DFT results

r²SCAN run on HfPt6Zn intermetallic [P4/mmm] finished: shear modulus = 91.9 GPa, elastic modulus = 245 GPa, Poisson's ratio σ = 0.33, volumetric mass density = 19 g/cc, K = 241 GPa, universal elastic anisotropy (AU) = 0.30
PBEsol run on Hf2N2Te [P-3m1] finished: shear modulus = 77 GPa, elastic modulus = 197 GPa
r²SCAN run on Zr2Mn5B4 (zirconium manganese boride) [Fmmm] finished: shear modulus = 102 GPa, elastic modulus = 252 GPa, Poisson's ratio σ = 0.24, volumetric mass density = 6.56 g/cc, K = 161 GPa, universal elastic anisotropy (AU) = 0.98
r²SCAN run on Ti2AlC MAX phase [P63/mmc] finished: shear modulus = 123 GPa, elastic modulus = 289 GPa [expt.: shear modulus 119 GPa (polycrystal, 298 K, resonant ultrasound spectroscopy), Young's modulus 277 GPa (polycrystal, ultrasonic speeds of sound)]
r²SCAN run on MgTiPt intermetallic [P-3m1] finished: shear modulus = 49.7 GPa, elastic modulus = 131 GPa, Poisson's ratio σ = 0.32, volumetric mass density = 8.87 g/cc, K = 118 GPa, universal elastic anisotropy (AU) = 0.59
r²SCAN run on K2Ga2Sb2O7 [P-3m1] finished: shear modulus = 22 GPa, elastic modulus = 57 GPa
r²SCAN run on YAu4In intermetallic [Cmmm] finished: shear modulus = 27.0 GPa, elastic modulus = 75.1 GPa, Poisson's ratio σ = 0.39, volumetric mass density = 13.9 g/cc, K = 111 GPa, universal elastic anisotropy (AU) = 1.4
r²SCAN run on La3Y13O24 (lanthanum yttrium oxide) [C2] finished: shear modulus = 59.2 GPa, elastic modulus = 156 GPa, Poisson's ratio σ = 0.32, volumetric mass density = 5.22 g/cc, K = 141 GPa, universal elastic anisotropy (AU) = 0.11
r2SCAN+U run on MnTiO2 [I41/amd] finished: shear modulus = 66 GPa, elastic modulus = 175 GPa
r²SCAN run on MgMnAu6 intermetallic [C2/m] finished: shear modulus = 31.6 GPa, elastic modulus = 87.8 GPa, Poisson's ratio σ = 0.39, volumetric mass density = 15.3 g/cc, K = 132 GPa, universal elastic anisotropy (AU) = 0.65
r²SCAN run on ZrTi3Ru2 [P4/mmm] finished: shear modulus = 83.5 GPa, elastic modulus = 213 GPa, Poisson's ratio σ = 0.28, volumetric mass density = 7.48 g/cc, K = 158 GPa, universal elastic anisotropy (AU) = 0.28
r2SCAN+rVV10 run on InVO4-III finished: shear modulus = 45 GPa, elastic modulus = 116 GPa
r²SCAN run on stranskiite (CuZn2(AsO4)2) finished: shear modulus = 39.4 GPa, elastic modulus = 103 GPa, Poisson's ratio σ = 0.30, volumetric mass density = 5.03 g/cc, K = 78.2 GPa, universal elastic anisotropy (AU) = 1.1 [expt.: density 5.23 g/cm³ (stranskiite, printed as specific gravity)]
r²SCAN run on SrMgPt2In intermetallic [I-4m2] finished: shear modulus = 26.5 GPa, elastic modulus = 72.0 GPa, Poisson's ratio σ = 0.36, volumetric mass density = 9.20 g/cc, K = 84.0 GPa, universal elastic anisotropy (AU) = 0.11
r2SCAN+U run on FeGaIrO6 (iron gallium iridium oxide) [P-31c] finished: shear modulus = 90.8 GPa, elastic modulus = 235 GPa, Poisson's ratio σ = 0.29, volumetric mass density = 7.37 g/cc, K = 185 GPa, universal elastic anisotropy (AU) = 0.23
r²SCAN run on Ho3Rh9Sn3Si2 (holmium rhodium tin silicide) [P-62m] finished: shear modulus = 79.4 GPa, elastic modulus = 206 GPa, Poisson's ratio σ = 0.30, volumetric mass density = 10.7 g/cc, K = 170 GPa, universal elastic anisotropy (AU) = 0.05